Simulation summary

Ni3Sn4 in C2/m by vdW-DF3-opt2 => isotropic shear modulus 49.6 GPa, aggregate Young's modulus 128 GPa, effective isotropic Poisson ratio 0.295, C11 184 GPa, C12 68.8 GPa, C13 63.9 GPa [measured: shear modulus = 50 GPa (293 K, from Young's modulus and Poisson's ratio measured in compression), Young's modulus = 133.3 GPa (293 K, static compression test), Poisson's ratio = 0.33 (static compression test)]
epsilon-iron monosilicide in P213 by HSE06+D3 => isotropic shear modulus 145 GPa, aggregate Young's modulus 343 GPa, effective isotropic Poisson ratio 0.184, C11 362 GPa, C12 90.8 GPa, C13 90.8 GPa [measured: shear modulus = 116.5 GPa (ultrasonic interferometry with synchrotron X-rays), Young's modulus = 310 GPa, C11 = 316.7 GPa (single crystal, 300 K), C12 = 105.8 GPa (single crystal, 6.5 K, ultrasonic pulse-echo)]
spinel-type potassium tetracyanocadmate by vdW-DF3-opt2 => isotropic shear modulus 2.36 GPa, aggregate Young's modulus 6.78 GPa, effective isotropic Poisson ratio 0.437, C11 22.3 GPa, C12 15.5 GPa, C13 15.5 GPa
CeSn3 in Pm-3m by optB86b-vdW => isotropic shear modulus 35.2 GPa, aggregate Young's modulus 88.9 GPa, effective isotropic Poisson ratio 0.263, C11 94.0 GPa, C12 46.9 GPa, C13 46.9 GPa [measured: Young's modulus = 69 GPa (nanoindentation), C11 = 81 GPa]
lutetium manganite (LuMnO3) in P63cm by MS2 => isotropic shear modulus 79.7 GPa, aggregate Young's modulus 208 GPa, effective isotropic Poisson ratio 0.305, C11 242 GPa, C12 126 GPa, C13 133 GPa
chalcopyrite ZnGeP2 in I-42d by r²SCAN+D4 => isotropic shear modulus 56.0 GPa, aggregate Young's modulus 138 GPa, effective isotropic Poisson ratio 0.235, C11 138 GPa, C12 59.9 GPa, C13 61.9 GPa
cubic magnesium germanide by revPBE+D3 => isotropic shear modulus 49.0 GPa, aggregate Young's modulus 114 GPa, effective isotropic Poisson ratio 0.166, C11 121 GPa, C12 24.9 GPa, C13 24.9 GPa [measured: shear modulus = 46.9 GPa (single crystal, isotropic average of measured single-crystal elastic constants), C11 = 118 GPa (single crystal, 298 K, adiabatic), C12 = 23 GPa (single crystal, 298 K, adiabatic)]
bcc tungsten by LAK => isotropic shear modulus 161 GPa, aggregate Young's modulus 411 GPa, effective isotropic Poisson ratio 0.277, C11 536 GPa, C12 192 GPa, C13 192 GPa [measured: shear modulus = 150 GPa (soft), Young's modulus = 400 GPa (wire), Poisson's ratio = 0.28 (polycrystal, 295 K), C11 = 501 GPa (bcc), C12 = 205.8 GPa (single crystal, 293 K, ultrasonic)]
Ti2AlN in P63/mmc by OFR2 => isotropic shear modulus 128 GPa, aggregate Young's modulus 306 GPa, effective isotropic Poisson ratio 0.198, C11 336 GPa, C12 74.0 GPa, C13 97.0 GPa [measured: shear modulus = 112 GPa (ultrasonic pulse echo), Young's modulus = 277 GPa (211 MAX phase), Poisson's ratio = 0.18 (MAX phase, hexagonal)]
monazite-type cerium(III) phosphate by r²SCAN+U => isotropic shear modulus 55.3 GPa, aggregate Young's modulus 144 GPa, effective isotropic Poisson ratio 0.299, C11 256 GPa, C12 74.2 GPa, C13 72.8 GPa [measured: shear modulus = 58 GPa (polycrystal), Young's modulus = 150 GPa (polycrystal)]
cubic barium stannate by DFT-LDA => isotropic shear modulus 104 GPa, aggregate Young's modulus 257 GPa, effective isotropic Poisson ratio 0.242, C11 312 GPa, C12 93.4 GPa, C13 93.4 GPa [measured: shear modulus = 99.9 GPa (cubic, ceramic, 298 K, about 95% dense), Young's modulus = 244 GPa (ceramic, 298 K, 95% dense), Poisson's ratio = 0.22 (ceramic, 298 K, 95% dense, derived from measured E and G)]
diaspore (aluminium oxyhydroxide) in Pnma by r²SCANh => isotropic shear modulus 124 GPa, aggregate Young's modulus 294 GPa, effective isotropic Poisson ratio 0.189, C11 351 GPa, C12 97.3 GPa, C13 72.3 GPa [measured: shear modulus = 117.2 GPa (by Brillouin spectroscopy, on a single crystal)]
PbFCl-type barium chloride fluoride by B3LYP => isotropic shear modulus 18.4 GPa, aggregate Young's modulus 47.9 GPa, effective isotropic Poisson ratio 0.305, C11 69.2 GPa, C12 21.8 GPa, C13 32.3 GPa [measured: C11 = 71.9 GPa (sound velocities), C12 = 28.2 GPa (sound velocities), C13 = 31.9 GPa (sound velocities)]
lutetium (Lu) in P63/mmc by rev-vdW-DF2 => isotropic shear modulus 34.3 GPa, aggregate Young's modulus 83.7 GPa, effective isotropic Poisson ratio 0.220, C11 96.6 GPa, C12 29.0 GPa, C13 24.1 GPa [measured: shear modulus = 27.2 GPa (single crystal, Hill average of measured single-crystal constants), Young's modulus = 68.6 GPa (hcp, 300 K), Poisson's ratio = 0.261 (polycrystal, 295 K), C11 = 86.23 GPa (single crystal, ultrasonic), C12 = 32 GPa (hcp, single crystal, 300 K), C13 = 28 GPa (single crystal, ultrasonic)]
yttrium gallium garnet (Y3Ga5O12) by HSE06+D3 => isotropic shear modulus 93.6 GPa, aggregate Young's modulus 240 GPa, effective isotropic Poisson ratio 0.282, C11 301 GPa, C12 124 GPa, C13 124 GPa [measured: shear modulus = 92 GPa (garnet, single crystal, average from measured elastic constants, Brillouin scattering), Young's modulus = 235 GPa (garnet, single crystal, average from measured elastic constants, Brillouin scattering), Poisson's ratio = 0.28 (garnet, single crystal, average from measured elastic constants, Brillouin scattering), C11 = 287 GPa (single crystal), C12 = 117.3 GPa (ultrasonic velocities)]
cubic perovskite thallium manganese chloride by optB88-vdW => isotropic shear modulus 18.6 GPa, aggregate Young's modulus 48.2 GPa, effective isotropic Poisson ratio 0.294, C11 65.7 GPa, C12 25.7 GPa, C13 25.7 GPa
CsCl-type LaAg in Pm-3m by SCAN => isotropic shear modulus 20.9 GPa, aggregate Young's modulus 56.0 GPa, effective isotropic Poisson ratio 0.343, C11 83.3 GPa, C12 47.3 GPa, C13 47.3 GPa [measured: C11 = 60.3 GPa (270 K, elastic constant measurement), C12 = 43.2 GPa (270 K, elastic constant measurement)]
MnV2O4 in Fd-3m by GGA-PBEsol => isotropic shear modulus 37.4 GPa, aggregate Young's modulus 105 GPa, effective isotropic Poisson ratio 0.401, C11 233 GPa, C12 150 GPa, C13 150 GPa
hexagonal close-packed zinc by MS2 => isotropic shear modulus 47.3 GPa, aggregate Young's modulus 120 GPa, effective isotropic Poisson ratio 0.270, C11 220 GPa, C12 60.4 GPa [measured: shear modulus = 36 GPa (hcp, commercial purity), Young's modulus = 94 GPa (hcp), Poisson's ratio = 0.249 (hcp, polycrystal, 293 K), C11 = 161 GPa (hexagonal, single crystal, 298 K, adiabatic), C12 = 36.4 GPa (single crystal, 300 K)]
YB6 in Pm-3m by optB86b-vdW => isotropic shear modulus 75.7 GPa, aggregate Young's modulus 198 GPa, effective isotropic Poisson ratio 0.306, C11 455 GPa [measured: Young's modulus = 383 GPa]
BeTe in F-43m by DFT-LDA => isotropic shear modulus 43.1 GPa, aggregate Young's modulus 105 GPa, effective isotropic Poisson ratio 0.224, C11 105 GPa, C12 42.6 GPa, C13 42.6 GPa [measured: BeTe (F-43m): C11 = 89 GPa (film, Raman frequencies of folded acoustic phonons)]
dicalcium cuprate (Ca2CuO3) in Immm by r²SCAN+D3 => isotropic shear modulus 74.2 GPa, aggregate Young's modulus 187 GPa, effective isotropic Poisson ratio 0.259, C11 198 GPa, C12 41.4 GPa, C13 50.4 GPa
cubic sodium sulphide by HSEsol => isotropic shear modulus 19.6 GPa, aggregate Young's modulus 48.6 GPa, effective isotropic Poisson ratio 0.239, C11 58.4 GPa, C12 17.4 GPa, C13 17.4 GPa [measured: C11 = 81.4 GPa (antifluorite), C12 = 33.4 GPa (antifluorite)]
Ta4AlC3 MAX phase by MS2 => isotropic shear modulus 162 GPa, aggregate Young's modulus 400 GPa, effective isotropic Poisson ratio 0.234, C11 468 GPa, C12 158 GPa, C13 155 GPa [measured: shear modulus = 132 GPa, Young's modulus = 324 GPa (β, 413 MAX phase), Poisson's ratio = 0.23 (β)]
tetragonal barium tungstate by vdW-DF3-opt2 => isotropic shear modulus 26.3 GPa, aggregate Young's modulus 69.4 GPa, effective isotropic Poisson ratio 0.318, C11 99.4 GPa, C12 58.9 GPa, C13 44.4 GPa
paraelectric antimony sulfoiodide by rVV10 => isotropic shear modulus 9.79 GPa, aggregate Young's modulus 25.6 GPa, effective isotropic Poisson ratio 0.307, C11 33.1 GPa, C12 11.7 GPa, C13 12.3 GPa
rock-salt europium(II) sulfide by B3LYP => isotropic shear modulus 34.7 GPa, aggregate Young's modulus 84.0 GPa, effective isotropic Poisson ratio 0.209, C11 110 GPa, C12 17.2 GPa, C13 17.2 GPa [measured: C11 = 131 GPa (cubic, 77 K), C12 = 11 GPa (ultrasonic velocity)]
calcium hexaboride (CaB6) in Pm-3m by r²SCAN+rVV10 => isotropic shear modulus 92.5 GPa, aggregate Young's modulus 232 GPa, effective isotropic Poisson ratio 0.254, C11 458 GPa, C12 6.5 GPa, C13 6.5 GPa [measured: Young's modulus = 451.11 GPa (293 K)]